DFT (r2SCAN) predicts that B19 VPt (-0.8% uniaxial strain along [010]) has a lowest zone-centre optic mode frequency (negative when imaginary) of 82.18 cm^-1.

DFT (r2SCAN) gives a Mg3Ir2CuIn3(10-10) slab (space group No. 189) (6.6 Å film) an electronic DOS in a window of about ±0.2 eV centered on the Fermi energy of 0.414 states/eV per atom.

DFT (r2SCAN) gives LaRh (space group Pnma) a ρ × λ (worst axis) of 45.0 ×10⁻¹⁶ Ω m².

r2SCAN+DMFT at 600 K with a fixed double counting predicts that TaMnPt6 (space group No. 123) has a DMFT magnetic-ion character of the band-edge states (lesser of the two edge values, 0 if there is no gap or a broad band defines it) of 0.00 % and an average long-lived magnetic moment of the Mn atoms from DMFT of 4.12 Bohr magnetons.

MACE-MPA-0 (machine-learned potential) predicts that Br substituting for Se in TaMoS3Se (space group R3m) (1 in 4) (remark: doubtful: it includes the strain energy of another functional's geometry) has a ΔE_sub of 0.93 eV.

AM05 predicts that chalcopyrite AgGaSe2 (space group I-42d) has a volume of 24.6 Å³/atom. When it is measured, the volume is 24.42 Å³/atom (diffraction).

WC gives Ga4SbAsBi2 (space group No. 82) a volume of 29.0 Å³/atom.

r2SCAN+rVV10 gives the (0001) surface of CdIn4Sb4Se (space group R3m) (ending in In over Sb and Cd and, on the other side, ending in Sb over In, Sb, In, Sb, In and Se) a surface energy γ̄ (mean of top and bottom surfaces) of 0.96 J/m^2 and an isotropic part of the mean tensile surface stress of 0.3 N/m.

DFT (r2SCAN) predicts that GdNi4Si (space group Cmmm) has a bulk modulus B0 of 166 GPa.

r2SCAN with spin–orbit coupling gives electron transport in CdPtF6 (space group No. 148) a S (600 K, doping 1e+18 cm⁻³) of -788 μV/K, a S (600 K, doping 1e+19 cm⁻³) of -590 μV/K, a S (600 K, doping 1e+20 cm⁻³) of -392 μV/K and a S (600 K, doping 1e+21 cm⁻³) of -197 μV/K.

hybrid DFT (HSE06) predicts that the O–Pt complex (O_i–Pt_Si) in diamond cubic silicon (space group No. 227) has a net magnetic moment of the defect with charge +1 of 1 Bohr magnetons, a net magnetic moment of the defect with charge 0 of 0 Bohr magnetons and a net magnetic moment of the defect with charge -1 of 1 Bohr magnetons.

DFT (r2SCAN) gives K2Na3InO4 (space group No. 58) a shortest In–O bond length of 2.07 angstrom, a shortest Na–O bond length of 2.22 angstrom and a shortest K–O bond length of 2.78 angstrom.